Simulation summary

Within r²SCAN, harmonic, hexagonal AlC3Ti2W2 [P6_3/mmc] is found to have an upper bound over lower bound of the lowest forbidden phonon frequency range (DFT-r2SCAN, 1 if there is none) of 1.29, a zero-point energy (ZPE) calculated with r2SCAN of 72.0 meV/atom and a vibrational entropy S_vib at 298 K (r2SCAN) of 144.8 J/(mol K). Within DFT (r2SCAN), tetragonal CuRuZr4 [P4/mmm] is found to have an energy above the ground-state hull of 28 meV/atom, an atomization energy per atom of 5.77 eV atom⁻¹, a Fermi-level density of states of 0.63 per eV per atom, a γ_band of 8.82 mJ/(mol K²) and a D_calc of 7.60 g/cc. Within r²SCAN+U, triclinic KMnCl3·2H2O [P-1] is found to have an entropy of lattice vibrations at 50 K of 34 J/(mol K), an entropy of lattice vibrations at 100 K of 98 J/(mol K), an entropy of lattice vibrations at 200 K of 198 J/(mol K), an entropy of lattice vibrations at 298 K of 271 J/(mol K), an entropy of lattice vibrations at 600 K of 416 J/(mol K) and an entropy of lattice vibrations at 1000 K of 532 J/(mol K). When CaF2 (Fm-3m) is measured, the linear thermal expansion coefficient is 20 10⁻⁶/K (293 K), the Grüneisen parameter is 1.83 (298 K), the heat capacity is 16 cal/(mol K) (273 to 303 K, average over range) and the standard entropy is 68.5 J/(mol K) (298 K). cubic calcium difluoride (CaF2) [Fm-3m] (optimized from an Immm cell) was studied in PET-OMAD-S (machine-learned potential), where its lowest q = 0 optical phonon frequency ν_opt (minus sign if imaginary) equals 250.1 cm^-1, its α_V/3 (300 K) equals 19.32 ppm/K, its overall Grueneisen parameter (T = 300 K) equals 1.763, its molar heat capacity at constant pressure and 300 K equals 67.83 J/(mol K) and its S_298.15 equals 69.45 J/(mol K). tetragonal GaLa2Pt3Sn4 [P-4m2] was studied in DFT (r2SCAN), where its energy above the ground-state hull equals 48 meV/atom, its atomization energy per atom equals 4.96 eV atom⁻¹, its Fermi-level density of states equals 0.35 per eV per atom, its γ_band equals 8.3 mJ/(mol K²), its D_calc equals 10.17 g/cc and its formation energy per atom including spin-orbit coupling equals -0.867 eV atom⁻¹. tetragonal AlGa14Sn [P4/mmm] was studied in DFT (r2SCAN), where its energy above the ground-state hull equals 161 meV/atom, its atomization energy per atom equals 2.75 eV atom⁻¹, its Fermi-level density of states equals 0.40 per eV per atom, its γ_band equals 15.0 mJ/(mol K²), its D_calc equals 6.33 g/cc and its formation energy per atom including spin-orbit coupling equals 0.163 eV atom⁻¹. Within PBEsol+DMFT, tetragonal Nb2Si2Ta [P4/mbm] is found to have an electronic heat capacity coefficient of 8.435 mJ/(mol K²). Within r²SCAN+rVV10, orthorhombic barium hydroxide iodide (Ba(OH)I) [Pnma] is found to have a constant-volume heat capacity (Cv, 50 K) of 36.8 J/(mol K), a constant-volume heat capacity (Cv, 100 K) of 54.8 J/(mol K), a constant-volume heat capacity (Cv, 200 K) of 73.6 J/(mol K), a constant-volume heat capacity (Cv, 298 K) of 81.6 J/(mol K), a constant-volume heat capacity (Cv, 600 K) of 88.8 J/(mol K) and a constant-volume heat capacity (Cv, 1000 K) of 91.6 J/(mol K).